Simulation summary

Ba3SrCa4 [I4/mmm]
functional: r2SCAN
plasma frequency: 2.07 eV
rms Fermi velocity: 2.49 ×10⁵ m/s
resistivity times mean free path: 31.5 ×10⁻¹⁶ Ω m²
lowest plasma frequency: 1.75 eV
highest plasma frequency: 2.21 eV
resistivity times mean free path along best axis: 27.7 ×10⁻¹⁶ Ω m²

Sc3Mn2Co7 [R-3m]
functional: r2SCAN
elastic constant (C11): 189 GPa
elastic constant (C12): 122 GPa
elastic constant (C13): 92.2 GPa
elastic constant (C33): 233 GPa
elastic constant (C44): 47.0 GPa
elastic constant (C14): 18.8 GPa

Li2CdPb [Fm-3m]
functional: r2SCAN
calculated band gap: 0.0 eV

SrMgAu4Zn2 [R-3m]
functional: r2SCAN
resistivity times mean free path along worst axis: 30.6 ×10⁻¹⁶ Ω m²

YIrC [P42/mmc]
functional: r2SCAN
width of hyperbolic range: 0.00 eV
mean interband ε2 from 800 to 2500 nm: 19

BaSeS [Cmcm]
functional: r2SCAN+rVV10
gap slope with pressure: -89.8 meV/GPa
calculated gap slope with log volume: 2.72 eV
hydrostatic bulk modulus: 30.3 GPa

KSrBi [Pnma]
functional: r2SCAN+rVV10
electron density of states mass: 0.16 m_e
effective density of conduction states at 300 K: 1.6e+18 per cm³
distance to the next conduction band: 0.87 eV
hole mass: 2.4 m_e
hole density of states mass: 5.9 m_e
effective density of valence states at 300 K: 3.6e+20 per cm³

ScAlTeO6 [P-31c]
functional: r2SCAN
volume: 11 Å³/atom

C28H22Cl4O4 [P-1]
functional: r2SCAN+rVV10
mean Bader basin volume (C): 9.1 Å³
mean Bader basin volume (H): 5.8 Å³
mean Bader basin volume (O): 15.5 Å³
mean Bader basin volume (Cl): 29.4 Å³

ReWZr2S8 [P3m1]
functional: r2SCAN+D3(BJ)
density of states within about 0.4 eV of the Fermi level: 0.346 states/eV per atom

Rh6CuZn5 [Immm]
functional: r2SCAN
electrons per atom (filled shells, Rh 4d): 8.7
band centre from the Fermi level (filled shells, Rh 4d): -1.97 eV
electrons per atom (filled shells, Cu 3d): 9.6
band centre from the Fermi level (filled shells, Cu 3d): -2.60 eV
electrons per atom (filled shells, Zn 3d): 10
band centre from the Fermi level (filled shells, Zn 3d): -6.70 eV

SrRhPdP2 [I-4m2], Zn_Pd, substituted fraction x = 1/5
functional: MACE-MPA-0 (machine-learned potential)
substitution energy: 0.8 eV

Na2Al(CO3)(PO4) [P21/m]
functional: r2SCAN
field gradient Vzz (Na): 1.22 ×10²¹ V/m²
field gradient's asymmetry (Na): 0.50
quadrupole coupling size (Na): 3.08 MHz
highest NQR line (Na): 1.60 MHz
field gradient Vzz (Al): 0.60 ×10²¹ V/m²
field gradient's asymmetry (Al): 0.82

Nb2Mn [I4/mmm]
functional: r2SCAN
nearest neighbours (Nb–Mn): 2.66 Å

In2C [P-3m1]
functional: r2SCAN
magnetic moment: 0.0 μB/atom

Ni2In-type CaF2
functional: r2SCAN
remark: has imaginary modes; without LO-TO splitting
highest zone-center phonon: 426 cm-1
experiment: CaF2 (fluorite, Fm-3m): highest zone-centre phonon = 323 cm⁻¹ (single crystal, 300 K, Raman spectroscopy)

ScMnNiP2 [I-4m2]
functional: r2SCAN + SOC
magnetic anisotropy constant: -0.87 MJ/m³
magnetic anisotropy energy: -0.37 meV per magnetic atom

Hf3TaP [Pm-3m]
functional: HSE06
lowest optical phonon at the zone centre (negative if imaginary): 17.64 cm⁻¹

Ba2Cd2O2SeS [P3m1]
functional: r2SCAN+rVV10
electron density of states mass: 0.27 m_e
effective density of conduction states at 300 K: 3.6e+18 per cm³
distance to the next conduction band: 0.56 eV
hole mass: 1.1 m_e
hole density of states mass: 2.4 m_e
effective density of valence states at 300 K: 9.5e+19 per cm³

SmZn3 [Pnma]
functional: r2SCAN
volume: 19 Å³/atom

AgCuZnSiTe4 [I-4], Zn vacancy, in the growth that favours it most
functional: r2SCAN+rVV10 with HSE06 band edges
remark: further charges may be stable
formation energy with Fermi level in mid gap: 0.19 eV

In2AsP [P-4m2]
functional: an independent-particle absorption spectrum (r2SCAN+rVV10, shifted to HSE06's gap)
photon energy at which absorption reaches 1 per μm: 0.95 eV
long-wave birefringence by independent particles: 0.003
spread of the onset of absorption between polarisations: 0.02 eV
long-wave refractive index by independent particles: 3.21
electronic permittivity by independent particles: 10.31
limiting solar efficiency of a film 50 nm thick: 11.2 %

Y2ZnTe [R-3m]
functional: r2SCAN+rVV10
states at the Fermi level per eV per atom of its element (Y 4d): 0.95
states at the Fermi level per eV per atom of its element (Zn 3d): 0.012
states at the Fermi level per eV per atom of its element (Te 5s): 0.010
states at the Fermi level per eV per atom of its element (Te 5p): 0.10

V6CrRh [Cmmm]
functional: r2SCAN
elastic constant (C44): 118 GPa
elastic constant (C55): 60.9 GPa